Simulation summary

formula; space group; case; observed; method; volume per atom [A^3/atom]
TaCoCuGa; No. 216; -; -; r2SCAN; 13.2
LaSc(PO4)2; P-3m1; -; -; r2SCAN; 13.4
Mg2Ge0.886Si0.114; Fm-3m; random alloy; -; r2SCAN; 21.5
TiFe4Ni15; P4/mmm; -; -; r2SCAN; 11.0
fluorine; No. 166; at 6 GPa; -; rVV10; 10.7
Y5Co2Zn; No. 140; -; -; r2SCAN; 24.0
Ti5Co4Rh; No. 123; -; -; r2SCAN; 13.6
RbY4Ge5; Cmcm; -; -; PBEsol; 26.2
orthorhombic platinum dibismuthide; -; -; PtBi2 (Pa-3): volume 25.09 Å³/atom (diffraction); r2SCAN+rVV10; 25.9
MgB4O6F2; No. 92; -; -; r2SCAN+rVV10; 8.6
aluminum tantalate; No. 109; -; AlTaO4 (C2/m): volume 11.73 Å³/atom (diffraction); r2SCAN; 10.3
Ba2AlO3Cl; No. 129; -; -; r2SCAN; 17.3
Y6C2N; C2/m; -; -; optB86b-vdW; 21.8
CaYbCo4Ge4; Cmmm; -; -; r2SCAN; 15.7
IrPd2Ga2; No. 65; -; -; r2SCAN; 14.7
indium oxide; No. 60; +1.5% uniaxial deformation along [010]; unstrained In2O3 (R-3c): volume 12.61 Å³/atom (diffraction); PBEsol; 12.4
Sm3Hf(HO2)(SeO4)4(OH)4·3H2O; P1; -; -; r2SCAN+rVV10; 11.1
Pr3Ag4Sn4; No. 71; -; -; r2SCAN; 24.7
Zr3Si; No. 139; -; -; N12; 19.6
Si16S31; No. 1; -; -; r2SCAN+rVV10; 21.9
Pu3Ga4Al7; C2/m; -; -; r2SCAN; 18.9
InAl2N3; No. 164; +1.6% uniaxial deformation along [11-20]; -; PBEsol; 9.8
MgZrCo; No. 63; at 6 GPa; -; r2SCAN+rVV10; 17.0
CaIn2Bi; No. 123; -; -; r2SCAN+rVV10; 27.4
Ba3GaO; Pm-3m; -; -; r2SCAN+rVV10; 31.5
BaCrNiAs2; No. 119; at 4 GPa; -; PBEsol; 18.9
Ga3AlNAs3; No. 25; -; -; PBEsol; 19.0
La8SnBi5; No. 82; -; -; r2SCAN+rVV10; 34.1
Hf2Ti4Al3N3; No. 15; -; -; r2SCAN; 13.7
Cu2ReCl6; No. 148; -; -; r2SCAN+rVV10; 21.1
MgCuAl; No. 63; -; -; r2SCAN; 16.2
Na3Y2PuSe6; No. 12; -; -; r2SCAN+rVV10; 25.6